Computed values

| crystal | symmetry | system | method | remark | room-temperature resistivity [μΩ cm] | measured |
|---|---|---|---|---|---|---|
| cubic ReO₃ | - | (001) plane strained biaxially by +2.4%, remaining dimensions unchanged | DFT-PBEsol | doubtful | 6.7 | unstrained ReO3 (Pm-3m): resistivity 10 μΩ cm (300 K) |
| MgCu2-type Al₂Sr | Fd3̄m, cubic | - | DFT-PBEsol | - | 17.6 | - |
| YSrS₂ | P4/nmm, tetragonal | - | DFT-PBEsol | - | 61.3 | - |
| Pt | Fm-3m | - | DFT-PBEsol | - | 8.3 | resistivity 10 μΩ cm (293 K) |
| HfPdGe | P-62m | - | DFT-PBEsol | - | 144.2 | - |
| B2 ScCu | Pm3̄m, cubic | - | DFT-r2SCAN | - | 21.9 | - |
| L12 Ni₃Ge | - | - | DFT-r2SCAN | doubtful | 38.4 | - |
| IrLaSb₂ | P4/nmm, tetragonal | - | DFT-r2SCAN | - | 35.4 | - |
| ZrHfC2 | P4/mmm | - | DFT-r2SCAN | - | 16.3 | - |
| Ir₃Ti | I4/mmm, tetragonal | - | DFT-PBEsol | - | 20.3 | - |
| Be₂PtNi | Fm3̄m, cubic | - | DFT-PBEsol | - | 5.8 | - |
| SnNi₃SbS₂ | R3̄m, rhombohedral | - | DFT-PBEsol | - | 18.4 | - |
| Ti | P6/mmm | +2.25% shear strain between [11-20] and [0001] | DFT-PBEsol | - | 52.1 | unstrained Ti (phase not stated): resistivity 42 μΩ cm (293 K, pure bulk) |
| TaBeB | P63/mmc | - | DFT-PBEsol | - | 9.7 | - |
| rock-salt ScSe | Fm-3m | - | DFT-PBEsol | doubtful | 49.9 | - |
| B2 CuPd | - | uniaxially strained by +2% along [110] | DFT-PBEsol | - | 4.6 | unstrained CuPd (Pm-3m): resistivity 5.48 μΩ cm (polycrystal, 295 K, resistometry) |
| YAgSn | P63mc | - | DFT-PBEsol | doubtful | 27.0 | - |
| trigonal Ti₂C | R3̄m, rhombohedral | - | DFT-PBEsol | - | 24.2 | - |
| VSiB | Cmcm, orthorhombic | - | DFT-PBEsol | - | 11.8 | - |
| PdBaSi | P2₁3, cubic | - | DFT-r2SCAN | - | 38.9 | - |
| VTiB₂ | P4/mmm, tetragonal | - | DFT-PBEsol | - | 7.3 | - |
| body-centered cubic Li | - | biaxial ε∥ = -3%, (001) plane | DFT-r2SCAN | - | 9.9 | unstrained Li (Im-3m): resistivity 8.55 μΩ cm (273 K, conductivity) |
| W2Mo | P-3m1 | - | DFT-r2SCAN | - | 5.2 | - |
| BeHfSi | P6₃/mmc, hexagonal | - | DFT-r2SCAN | - | 13.1 | - |
| LaSe | Fm3̄m, cubic | in the LaTe lattice | DFT-PBEsol | doubtful | 47.8 | unstrained LaSe (NaCl type, Fm-3m): resistivity 50 μΩ cm |
| NiPdSi₄ | P4/mmm, tetragonal | in the CoNiSi₄ lattice | DFT-PBEsol | - | 19.9 | - |
| fluorite-type ScH₂ | Fm3̄m, cubic | - | DFT-PBEsol | - | 11.1 | - |
| L12 LuAl3 | Pm-3m | - | DFT-PBEsol | - | 7.4 | - |
| Nb2C | P-3m1 | - | DFT-PBEsol | - | 34.7 | Nb2C (hcp, P63/mmc): resistivity 65 μΩ cm (298 K) |
| 211 MAX phase AlNb₂C | - | +3.6% uniaxial deformation along [0001], cell otherwise fixed | DFT-PBEsol | - | 18.1 | unstrained AlNb2C (P63/mmc): resistivity 29.4 μΩ cm (ceramic) |
| LiCu3Zn2 | P-3m1 | - | DFT-PBEsol | - | 5.6 | - |
| PtLi₂F | R3̄m, rhombohedral | - | DFT-PBEsol | - | 7.0 | - |